Computed values

DFT (PBEsol) run on ordered Ba0.75Sr0.25ZnO2 in Pm, #6 finished: K0 = 102 GPa
DFT (r2SCAN) run on ScRh2Al intermetallic in P4/mmm, #123 finished: formation energy from the elements = -1.1 eV per atom
r²SCAN + spin-orbit coupling run on strontium bismuth oxide (Sr2Bi2O7) in Imma, #74 (remark: The undoped crystal's own electrons and holes change the coefficient by 10 μV/K or more up to 10¹⁸ per cm³ at 600 K and up to 10¹⁹ at 900 K, and the second set's often at heavier doping and lower temperature too. Those values, of which some even have their sign reversed, hang on the gap, and on giving electrons and holes the same relaxation time. r2SCAN usually makes a gap too narrow. HSE06 gives these bands a gap of 1.71 eV) finished: undoped Seebeck coefficient α at 600 K (scattering rate ∝ DOS) = -660 μV/K, undoped Seebeck coefficient α at 900 K (scattering rate ∝ DOS) = -430 μV/K
r²SCAN+rVV10 run on calcium phosphide (Ca8P5) in Amm2, #38 finished: ħω_p = 0.93 eV, RMS Fermi velocity = 1.67 ×10⁵ m/s, figure of merit ρ0λ = 101 ×10⁻¹⁶ Ω m², lowest free-carrier plasma energy = 0.44 eV, largest principal value of ωp = 1.28 eV, product of bulk resistivity and mean free path (ρ0λ) along the optimal axis = 54.9 ×10⁻¹⁶ Ω m²
hybrid DFT (HSE06) run on amorphous Si3N4, Bi on Si's site, mean over sites (remark: this method failed its lab check in oxides; a learned potential made the glass) finished: effective Hubbard correlation energy U of the defect in the 0 charge state = 0.51 eV
r²SCAN + spin-orbit coupling run on MoSi2-type OsAl2 (remark: The undoped crystal's own electrons and holes change the coefficient by 10 μV/K or more up to 10¹⁸ per cm³ at 600 K and up to 10¹⁹ at 900 K, and the second set's often at heavier doping and lower temperature too. Those values hang on the gap, and on giving electrons and holes the same relaxation time. HSE06 gives these bands a gap of 1.05 eV) finished: thermoelectric power of the undoped crystal parallel to the a axis at 300 K = 260 μV/K, thermoelectric power of the undoped crystal parallel to the a axis at 600 K = 148 μV/K, thermoelectric power of the undoped crystal parallel to the a axis at 900 K = 119 μV/K, undoped c-axis Seebeck coefficient at 300 K = 591 μV/K, undoped c-axis Seebeck coefficient at 600 K = 309 μV/K, undoped c-axis Seebeck coefficient at 900 K = 211 μV/K
r²SCAN+U run on Pu2Cl3F in C2/m, #12 finished: formation energy from the elements = -2.6 eV per atom
DFT (r2SCAN) run on bismuth platinum aluminum oxide (BiPtAlO6) in P-31c, #163, evaluated at temperature T = 300 K finished: lattice thermal conductivity along the a axis = 20 W/mK, κL along b = 20 W/mK, κL along c = 18 W/mK
LC-ωPBE run on PbZn2SeTe2 in P3m1 finished: calculated Eg = 5.4 eV
PBE0 run on lithia in Fm-3m, #225 finished: calculated Eg = 7.4 eV; vs experiment: optical gap = 6.6 eV (optical absorption)
r²SCAN+rVV10 and r²SCAN run on C10H24BrN2NaO5 in C2, #5 (remark: signs depend on the cell's orientation) finished: piezoelectric modulus e34 = 0.12 C/m2, piezoelectric modulus e36 = 0.12 C/m2
r²SCAN+rVV10 run on K2SnI2Cl2 in C2/m, #12 finished: K 3p electron count per atom (filled states) = 6.0, centroid of the occupied K 3p PDOS (E_VBM = 0) = -13.12 eV, Sn 5s electron count per atom (filled states) = 2.0, centroid of the occupied Sn 5s PDOS (E_VBM = 0) = -5.06 eV, Sn 5p electron count per atom (filled states) = 1.5, I 5p electron count per atom (filled states) = 5.4
r²SCAN0 run on potassium lithium arsenide (KLi2As) in R-3m, #166, keeping the KLi2P lattice finished: calculated smallest valence-to-conduction band gap at the same k-point = 1.927 eV
DFT (r2SCAN) run on CoNi in C2/m finished: mass density = 9.20 g/cc
a dielectric-dependent hybrid + spin-orbit coupling run on PbTiO3/KTa0.5Sb0.5O3 heterostructure (substrate: Sr0.5Pb0.5Hf0.5Ti0.5O3(001)) (remark: this method failed a lab check: barrier for electrons) finished: conduction band discontinuity ΔEc (positive if higher in KTa0.5Sb0.5O3) = 0.953 eV
r²SCANh run on Lu2MgWO4N2 in P21, #4 finished: net magnetic moment μ = 0.0 μ_B/atom